DFT results

intermetallic HfZr2TiPt4 (space group P1, No. 1)
functional: DFT (r2SCAN)
cell volume per atom: 18.3 Å³ per atom

CuSbTe2 (space group R-3m, No. 166)
functional: MACE-MPA-0 (machine-learned potential)
cell volume per atom: 36.9 Å³ per atom

Y3NiB7 (yttrium nickel boride) (space group Cmcm, No. 63)
functional: DFT (r2SCAN)
cell volume per atom: 11.5 Å³ per atom

CsLaO2 (cesium lanthanum oxide) (space group R-3m, No. 166)
functional: DFT-PBEsol
cell volume per atom: 20.6 Å³ per atom

Cd3MgSe2S2 (space group R3m, No. 160), (2+2) SL
functional: PET-MAD-S 1.6 (machine-learned potential)
cell volume per atom: 26.4 Å³ per atom

Ba2Pt3Cu (space group R-3m)
functional: r2SCAN+SOC
cell volume per atom: 20.9 Å³ per atom

Si11C (space group P3m1)
functional: hybrid DFT (HSE06)
cell volume per atom: 18.4 Å³ per atom

BaSrTi2O6 (barium strontium titanium oxide) (space group Cm, No. 8)
functional: r2SCAN+rVV10
cell volume per atom: 12.3 Å³ per atom

CaPb3Ge2O8 (space group C2, No. 5), uniaxial strain ε = +0.5% along [010]
functional: r2SCAN+SOC
cell volume per atom: 15.3 Å³ per atom

Rb2SnIBr5 (space group I4mm)
functional: r2SCAN+rVV10
cell volume per atom: 34.8 Å³ per atom

intermetallic CuAu3Al2 (space group Imma, No. 74)
functional: DFT (r2SCAN)
cell volume per atom: 15.4 Å³ per atom

intermetallic NiAuAl (space group I4mm, No. 107)
functional: DFT (r2SCAN)
cell volume per atom: 13.7 Å³ per atom

Ba5Sn2As6 (barium tin arsenide) (space group Pbam, No. 55)
functional: r2SCAN+rVV10
cell volume per atom: 32.5 Å³ per atom

intermetallic Ti2TcFe (space group R-3m, No. 166)
functional: DFT (r2SCAN)
cell volume per atom: 14.1 Å³ per atom

BaCrS2O8 (space group R-3, No. 148)
functional: DFT-PBEsol
cell volume per atom: 12.7 Å³ per atom

orpiment (As2S3)
functional: DFT (r2SCAN)
cell volume per atom: 25.7 Å³ per atom
measured: volume 23.14 Å³/atom (diffraction)